Calculated properties

HSE06 predicts that Sr3GeO in Pnma, orthorhombic has a theoretical band gap Eg of 0.73 eV.
PET-OMat-S (machine-learned potential) gives the nickel gallium arsenide Ni2GaAs in Pmc2_1, orthorhombic a bulk modulus B0 of 125 GPa.
PBEsol gives the barium gold antimonide BaAuSb in P6_3/mmc, hexagonal (remark: without LO-TO splitting) a highest optical phonon frequency at Γ of 142 cm^-1.
r²SCAN+rVV10 predicts that the rubidium rhenium bromide Rb2ReBr6 in Fm-3m, cubic has a ρ_calc of 4.91 g/cm3, an energy relative to the most stable decomposition products of -122 meV/atom and an atomization energy per atom of 3.28 eV/atom.
r²SCAN+rVV10 gives the potassium copper zinc arsenide KCuZnAs4 in I-4m2, tetragonal a ρ_calc of 4.75 g/cm3, an energy relative to the most stable decomposition products of 100 meV/atom, an atomization energy per atom of 2.90 eV/atom and a DOS at EF of 0.22 per eV per atom.
PBEsol predicts that SrBe3P3 in Pm-3n has a frequency of the lowest-lying optic mode at the zone centre of 56 cm^-1, a frequency of the highest optical mode at q = 0 neglecting LO–TO splitting of 644 cm^-1 and a frequency of Sr vibrating in phase with its periodic images of 59 cm^-1.
r²SCAN gives CaHPO4 in C2, monoclinic a net magnetization of 0.00 μ_B/atom.
HSE06 gives the cesium iron oxide CsFeO2 in Ima2, orthorhombic a largest atom-resolved magnetic moment of 3.71 μB, a magnetization of 0.00 T and an energetic preference for ferromagnetism over the lowest-lying alternative ordering of -343 meV per magnetic atom. As measured, CsFeO2 (Pbca) has an ordered moment of 3.9 μB (for Fe, neutron powder diffraction).
PBE gives the sodium aluminum hydride NaAlH4 in C2/m, monoclinic a formation enthalpy of -0.11 eV/atom. In the lab, NaAlH4 (I41/a) shows a formation enthalpy of -115.5 kJ/mol (298 K).
PBE predicts that the lanthanum cobalt germanide La2Co3Ge5 in Ibam, orthorhombic (NSP calculation) has a ρ_calc of 7.69 g/cm3, an atomization energy per atom of 4.80 eV/atom and a DOS at EF of 0.84 per eV per atom.
r²SCAN+rVV10 gives K2CoO2 in Pnma a ρ_calc of 3.04 g/cm3 and an atomization energy per atom of 3.81 eV/atom.
r²SCAN predicts that the lead zirconium fluoride PbZrF8 in Pc, monoclinic has a mean atomic volume of 12.3 Å³/atom.
r²SCAN linear response gives LiMn2GeN in P4/mmm (transition: Néel) a Curie-Weiss temperature from linear response of 484 K.
PBEsol gives the gallium arsenide GaAs (+3% biaxial strain parallel to (111)) a mean atomic volume of 24.1 Å³/atom. Experimentally, unstrained GaAs (F-43m) has a volume of 22.59 Å³/atom (diffraction).
HSE06 predicts that zinc-blende AlP in F-43m (-4.5% biaxial strain in the (001) plane) has a theoretical smallest direct gap of 3.985 eV. In the lab, unstrained AlP (zincblende, F-43m) shows a smallest direct gap of 3.62 eV (300 K, excitonic gap, photoluminescence).
optB86b-vdW predicts that cubic K2SiF6 in Fm-3m (at 12 GPa) has a mean atomic volume of 11.4 Å³/atom. In the lab, K2SiF6 (Fm-3m) at ambient pressure shows a volume of 14.47 Å³/atom (diffraction).